DFT results

At the DFT-r2SCAN level, amorphous Cu52Mo48 (remark: a learned potential made the glass) shows a mass density of 9.481 g/cm^3, an average coordination number Z of 12.487, a mean bond distance of 2.707 Å and a ΔE_f of 0.296 eV/atom.
According to DFT-r2SCAN, Ta2Ir5Si in P-62m, #189 has a ρ of 18.77 g/cm^3, an energy relative to competing phases of 63 meV per atom, a cohesive energy of the solid of 7.74 eV/atom and a density of states at the Fermi energy of 0.35 per eV per atom.
According to DFT-r2SCAN, Cu5Sn in R32, #155 has a ρ of 9.196 g/cm^3, a ⟨d_NN⟩ of 2.603 Å, a lattice parameter along the a axis of 4.594 Å, a unit cell dimension c of 12.94 Å and an average distance d_avg from Cu to the 12 nearest atoms of 2.647 Å.
At the DFT-r2SCAN level, KBrF6 in R-3, #148 shows a ρ of 3.288 g/cm^3, a ⟨d_NN⟩ of 2.005 Å, a lattice parameter along the a axis of 7.480 Å, a unit cell dimension c of 7.285 Å and a mean distance d_avg of the 6 nearest atoms from the Br site of 1.880 Å. Measurements on KBrF6 (R-3) find a = 7.445, c = 7.287 Å (K[AsF6] type, single crystal, 100 K, single-crystal XRD).
At the r2SCAN+rVV10 level, amorphous 54.5HfO2·40.8SiO2·4.7Nb2O5 (remark: a learned potential made the glass) shows a mass density of 5.884 g/cm^3, a Young's modulus E of 95.366 GPa, a ⟨CN_cation⟩ of 5.196, a mean bond distance of 1.942 Å and a ΔE_f of -3.303 eV/atom.
According to r2SCAN+rVV10, LiZnSb in F-43m has a ρ of 5.35 g/cm^3, an energy relative to competing phases of -54 meV per atom and a cohesive energy of the solid of 2.47 eV/atom. As measured, LiZnSb (GaGeLi type, P63mc) has a density of 5.222 g/cm³.
According to r2SCAN+U, MgNiSi2O6 in C2/c, #15 has a ρ of 3.89 g/cm^3 and an energy relative to competing phases of 14 meV per atom.
According to DFT-r2SCAN, Ca2MgTe3 in P-3m1, #164 has a ρ of 4.433 g/cm^3, a ⟨d_NN⟩ of 3.093 Å, a lattice parameter along the a axis of 4.409 Å, a unit cell dimension c of 10.84 Å and a mean distance d_avg of the 6 nearest atoms from the Te site of 3.123 Å.
According to DFT-r2SCAN, ordered Sc2Te0.5Se0.5 in P2_1/m, #11 has a ρ of 4.82 g/cm^3.
According to DFT-r2SCAN, La2Pt3Al4Ge in P-4m2, #115 has a ρ of 8.79 g/cm^3.
According to r2SCAN+rVV10, In2BiSb in I-42d, #122 has a ρ of 6.42 g/cm^3, an energy relative to competing phases of 2 meV per atom, a cohesive energy of the solid of 2.78 eV/atom and a density of states at the Fermi energy of 0.00 per eV per atom.
At the DFT-r2SCAN level, SbP2O6 in Cmcm, #63 shows a ρ of 3.72 g/cm^3.
At the DFT-r2SCAN level, NiB8 in P-1, #2 shows a ρ of 3.60 g/cm^3, an energy relative to competing phases of 51 meV per atom, a cohesive energy of the solid of 6.02 eV/atom and a density of states at the Fermi energy of 0.09 per eV per atom.
At the DFT-r2SCAN level, V5W3Pd4 in I4mm, #107 (I4mm site ordering, fraction of unlike pairs = 67%) shows a ρ of 11.77 g/cm^3, a ⟨d_NN⟩ of 2.607 Å, a lattice parameter along the a axis of 4.300 Å and a unit cell dimension c of 18.80 Å.
At the r2SCAN+rVV10 level, amorphous As45Se21S34 (remark: a learned potential made the glass) shows a mass density of 3.66 g/cm^3.
According to r2SCAN+U, Co2TeO6 in P4_2/mnm, #136 has a ρ of 6.57 g/cm^3 and a formation energy with SOC of -1.170 eV/atom.